Be3Al2Si6O18 beryl: theory against experiment

Bulk modulus: calculated: B3LYP 180 GPa; BLYP 165 GPa; revPBE+D3 172 GPa; DFT (LDA) 186 GPa; r²SCAN0 196 GPa; SCAN 188 GPa; PET-OMAD, Reuss's bound at 300 K, on a structure that the potential relaxed and DFT didn't 167 GPa; PBE0 186 GPa; r²SCAN+D3 188 GPa; optB88-vdW 174 GPa; DFT-PBEsol 176 GPa; r²SCAN, Reuss's bound at 300 K 182 GPa; DFT-HSE06 186 GPa; DFT-r2SCAN 186 GPa | experiment: 170 GPa (beryl, single crystal, isothermal, single-crystal XRD compression)
Heat capacity at 300 K: calculated: r²SCAN, quasi-harmonic to first order, at constant pressure, with the electrons' part, if any 429.2 J/(K mol Be3Al2Si6O18) | experiment: 464.6 J/(mol K) (heat capacity, beryl); 417.8 J/(mol K) (heat capacity, beryl, 298.15 K); 445.1 J/(mol K) (heat capacity, beryl, 288 to 372 K, mean over range)
C13: calculated: DFT-PBEsol 119 GPa; r²SCAN0 131 GPa; AM05 117 GPa; DFT (LDA) 128 GPa; DFT-PBE 112 GPa; optB88-vdW 116 GPa; vdW-DF-cx 116 GPa; PBE0 124 GPa; DFT-HSE06 124 GPa; r²SCAN+D4 122 GPa; HSEsol 129 GPa; revPBE 107 GPa; optB86b-vdW 117 GPa; DFT-r2SCAN 124 GPa | experiment: 118.5 GPa (hexagonal, single crystal, 298 K); 114.5 GPa (beryl, single crystal, 298 K)
Lattice constant c: calculated: DFT-HSE06 9.2 Å; SCAN 9.193 Å; revTPSS 9.276 Å; r²SCAN+rVV10 9.201 Å; revPBE+D3 9.238 Å; DFT (LDA) 9.18 Å; MS2 9.204 Å; DFT-PBEsol 9.244 Å; DFT-PBE 9.278 Å; DFT-r2SCAN 9.212 Å; PBE+D3 9.237 Å; BEEF-vdW 9.255 Å; PBE0 9.2 Å; rVV10 9.275 Å | experiment: 9.17 Å (beryl); 9.19 Å (beryl, 298 K); 9.218 Å (beryl); 9.192 Å (beryl, 298 K, X-ray diffraction)
Mean speed of sound: calculated: DFT-r2SCAN 6.13 km/s | experiment: 6.043 km/s (measured elastic constants)
C44: calculated: vdW-DF2 60 GPa; vdW-DF-cx 59.6 GPa; PBE0 65.6 GPa; r²SCAN0 69 GPa; PBE+D3 60.1 GPa; optB88-vdW 60.5 GPa; HSE06+D3 65.3 GPa; DFT (LDA) 62 GPa; RPBE 59.1 GPa; DFT-HSE06 65.6 GPa; DFT-r2SCAN 65.7 GPa; DFT-PBE 60.1 GPa; r²SCAN+D3 65.5 GPa; DFT-PBEsol 60.2 GPa | experiment: 65.3 GPa (beryl, single crystal, 298 K); 66.1 GPa (hexagonal, single crystal, 298 K); 66 GPa (beryl, single crystal, adiabatic)
Grüneisen parameter at 300 K: calculated: r²SCAN, quasi-harmonic to first order 0.09 | experiment: 0.09 (beryl, 298 K)
Debye temperature: calculated: DFT-r2SCAN 804 K | experiment: 799 K (from elastic constants, measured elastic constants)
C66: calculated: revPBE+D3 83.3 GPa; PBE0 89.6 GPa; vdW-DF-cx 81.8 GPa; RPBE 80.6 GPa; DFT-r2SCAN 90.1 GPa; rVV10 82.5 GPa; DFT-PBE 82.1 GPa; DFT (LDA) 84.9 GPa; DFT-PBEsol 82.2 GPa; rev-vdW-DF2 83 GPa; LAK 92.5 GPa; PBE+D3 83.1 GPa; DFT-HSE06 89.6 GPa; AM05 82.9 GPa | experiment: 86.6 GPa (beryl, single crystal, bending and twisting rods); 97.25 GPa (beryl)
Band gap: calculated: DFT-PBE 5.33 eV; vdW-DF2 4.84 eV; revTPSS 5.63 eV; DFT (LDA) 5.41 eV; SCAN 6.11 eV; MS2 5.87 eV; DFT-PBEsol 5.40 eV; rVV10 4.96 eV; DFT-HSE06 7.24 eV; r²SCAN+D4 6.16 eV; HSEsol 7.27 eV; BEEF-vdW 5.02 eV; PBE0 8.00 eV; DFT-r2SCAN 6.14 eV | experiment: 8.9 eV (single crystal, 300 K, estimate from VUV reflection and luminescence excitation spectra)